{"compound": "ordered Nb0.5Ta0.5Ru", "space_group": "Fm-3m", "method": "DFT-PBEsol", "lowest optical phonon at the zone centre (negative if imaginary) [cm⁻¹]": 95.92}
{"compound": "O13Os3Rb2", "space_group": "C2", "method": "DFT-r2SCAN", "density [g/cm³]": 4.39, "energy above competing phases [meV/atom]": 16, "cohesive energy [eV/atom]": 4.71}
{"compound": "alpha-Pt2Si", "method": "DFT-r2SCAN", "phonon-limited resistivity at 300 K along the best direction in r2SCAN [μΩ cm]": 3.52, "ratio of the highest to the lowest resistivity by direction in r2SCAN": 1.32, "phonon-limited resistivity at 77 K by Ziman's formula in r2SCAN [μΩ cm]": 0.79, "rise of the phonon-limited resistivity with temperature at 300 K [% per K]": 0.36, "Drude lifetime of the electrons at 300 K in r2SCAN [fs]": 21.2, "plasma energy in r2SCAN [eV]": 7.41}
{"compound": "B6MgNi2Sm4", "space_group": "R-3m", "method": "DFT-r2SCAN", "remark": "4f moments left out", "net moment [μB/atom]": 0.00}
{"compound": "ε-O5PV", "space_group": "Cc", "method": "DFT-r2SCAN", "energy of formation [eV/atom]": -2.43, "observed": "O5PV (phase not stated): formation enthalpy -1658.5 kJ/mol (298 K)"}
{"compound": "GaP", "system": "at a pressure of 0.5 GPa", "method": "revPBE", "volume [Å³/atom]": 21.5, "observed": "GaP (F-43m) at ambient pressure: volume 20.24 Å³/atom (diffraction)"}
{"compound": "O3PbRb2", "space_group": "Cmc2_1", "method": "a calculation of effective masses (r²SCAN on HSE06's structure, without spin-orbit coupling)", "hole mass in the lightest direction [mₑ]": 1.85, "holes' distance to the next band at their edge [eV]": 0.05, "electrons' least distance to the next band, among the states near their edge [eV]": 2.03, "holes' least distance to the next band, among the states near their edge [eV]": 0.00}
{"compound": "SSeW", "system": "isolated sheet, bilayer, one layer rotated by 180°, S directly above Se", "method": "PBE+D3(BJ)", "binding energy of the two layers [J/m²]": 0.378}
{"compound": "IrPPt", "space_group": "F-43m", "method": "DFT-r2SCAN", "net moment [μB/atom]": 0.00}
{"compound": "beta-Li3Sb", "system": "+1.6% strain along [110], no Poisson relaxation", "method": "DFT-PBEsol", "energy relative to the unstrained cell [meV/atom]": 1.229, "uniaxial stress, positive in tension [GPa]": 1.377}
{"compound": "HfN2Ta", "space_group": "P6_3/mmc", "method": "DFT-r2SCAN", "energy of formation [eV/atom]": -1.35}
{"compound": "Au3In4Sn2", "space_group": "P-3m1", "method": "DFT-PBEsol", "volume [Å³/atom]": 23.8}
{"compound": "AlB2P2As", "space_group": "I-4m2", "method": "DFT-PBEsol", "lowest optical phonon at the zone centre (negative if imaginary) [cm⁻¹]": 143.1}
{"compound": "Ca2LuBiO6", "space_group": "R-3", "method": "r²SCAN+rVV10", "remark": "without LO-TO splitting", "top optical phonon [cm-1]": 672}
{"compound": "BaMg2P2", "space_group": "P-3m1", "method": "r²SCANh", "computed band gap [eV]": 1.98}
{"compound": "Heusler Fe2GaV", "method": "DFT-r2SCAN", "bulk modulus [GPa]": 159}